DFT results

| Compound | Symmetry | System | Theory | Volume per atom [A^3/atom] | experiment |
|---|---|---|---|---|---|
| K2NiCr2Se6 | C2/m | - | r2SCAN | 24.4 | - |
| Sr2CdO3 | P-3m1, No. 164 | - | OFR2 | 15.5 | - |
| Zn6TeSe4O5(TeO3) | P2_1, No. 4 | - | r2SCAN+rVV10 | 17.8 | - |
| Eu3Cu2Se4 | R-3m, No. 166 | - | HSE06 | 25.0 | - |
| Ag2HgGeSe2Te2 | Fmm2, No. 42 | - | PET-MAD-S 1.6 (machine-learned potential) | 29.5 | - |
| Sc2AgZn | P4/mmm, No. 123 | - | AM05 | 18.7 | - |
| NaBaP3O9·3H2O | P-1 | - | r2SCAN | 11.8 | volume = 11.88 Å³/atom (diffraction) |
| LaFeO3 (lanthanum iron oxide) | Imma, No. 74 | - | HSE06 | 12.2 | LaFeO3 (Pnma): volume = 12.10 Å³/atom (50 K, diffraction) |
| MnP-type MoAs | Pnma | +1% biaxial strain in the (001) plane | CHGNet 0.3.0 (machine-learned potential) | 16.7 | - |
| La3Cu2 | I4/mmm, No. 139 | - | r2SCAN | 27.0 | - |
| Nb2Ni3P4 | P2_1/m, No. 11 | - | r2SCAN+rVV10 | 13.8 | - |
| Y8PTe3Se3 | R-3m | - | r2SCAN+rVV10 | 27.3 | - |
| ordered ScAs0.5Sb0.5 | R-3m, No. 166 | +0.75% (10-10) biaxial strain | mBEEF | 23.1 | - |
| α-Ga4GeO8 | C2/m, No. 12 | +1.5% uniaxial strain parallel to [010] | r2SCAN | 11.0 | unstrained Ga4GeO8 (C2/m): volume = 10.84 Å³/atom (diffraction) |
| La6O8(O2) | C2/m, No. 12 | - | r2SCAN | 16.1 | - |
| Sc4Pt3Ge | R-3m, No. 166 | - | r2SCAN | 18.0 | - |
| Tl2TiO3 | Cmc2_1, No. 36 | - | HSEsol | 16.8 | - |
| Cd2InVAs4 | I-4, No. 82 | +1.5% (001) biaxial strain | HSE06 | 26.6 | - |
| Li3PuN3 | I4/mmm, No. 139 | - | r2SCAN | 11.5 | - |
| Zn8Ta15WN32 | Cm, No. 8 | - | r2SCAN | 11.9 | - |
| SrSeO3 (strontium selenite) | P1, No. 1 | - | r2SCAN | 20.2 | SrSeO3 (P21/m): volume = 15.29 Å³/atom (295 K, diffraction) |
| Pd5PtIn2 | Pbam | - | r2SCAN | 16.0 | - |
| H2InI5 | P1, No. 1 | - | r2SCAN+D3(BJ) | 36.3 | - |
| ScInSe2 | R-3m | - | r2SCAN+rVV10 | 25.0 | - |
| Pt8Ag | I4/mmm, No. 139 | - | r2SCAN | 15.4 | - |
| In5P2Sb3 | R3m | - | r2SCAN+rVV10 | 30.9 | - |
| CsBe4Bi3 | P4/mmm | - | r2SCAN | 25.2 | - |
| VBiO5 | C2/c, No. 15 | - | vdW-DF | 16.8 | - |
| YRu2GeSi | I4mm, No. 107 | +2% (001) biaxial strain | HSE06 | 17.3 | - |
| Ga5NPAs3 | Imm2, No. 44 | - | PBEsol | 19.5 | - |
| LiInTe2 | P-4m2 | - | r2SCAN+rVV10 | 32.5 | - |
| LaHfPt | P4/nmm, No. 129 | - | r2SCAN | 25.4 | - |